{"formula": "TcCs₂F₆", "sg": "No. 164", "xc": "r2SCAN", "vibrational entropy (50 K) [J/(mol K)]": 50.4, "vibrational entropy (100 K) [J/(mol K)]": 119.7, "vibrational entropy (200 K) [J/(mol K)]": 223.2, "vibrational entropy (298 K) [J/(mol K)]": 297.0, "vibrational entropy (600 K) [J/(mol K)]": 441.9, "vibrational entropy (1000 K) [J/(mol K)]": 554.4}
{"formula": "AuCoZr", "sg": "No. 63", "xc": "r2SCAN", "energy above hull [meV/atom]": 51, "cohesive energy [eV/atom]": 5.02, "states at Fermi level [per eV per atom]": 0.43, "unenhanced Sommerfeld coefficient [mJ/(mol K²)]": 3.06, "density [g/cm³]": 11.45, "formation energy with spin-orbit coupling [eV/atom]": -0.423}
{"formula": "a-Ni₅MoB₄", "xc": "r2SCAN", "remark": "a learned potential made the glass", "vibrational entropy at 300 K [k_B per atom]": 2.57, "zero-point energy [meV/atom]": 60.6}
{"formula": "Be₁₃Np", "sg": "No. 226", "xc": "r2SCAN", "energy above hull [meV/atom]": 0.0, "cohesive energy [eV/atom]": 3.99, "states at Fermi level [per eV per atom]": 0.17, "unenhanced Sommerfeld coefficient [mJ/(mol K²)]": 5.7, "density [g/cm³]": 4.38, "formation energy with spin-orbit coupling [eV/atom]": -0.146, "observed": "Sommerfeld coefficient = 900 mJ/(mol K²) (roughly, the value for 0 K, by heat capacity, on a single crystal), density = 4.347 g/cm³ (X-ray density)"}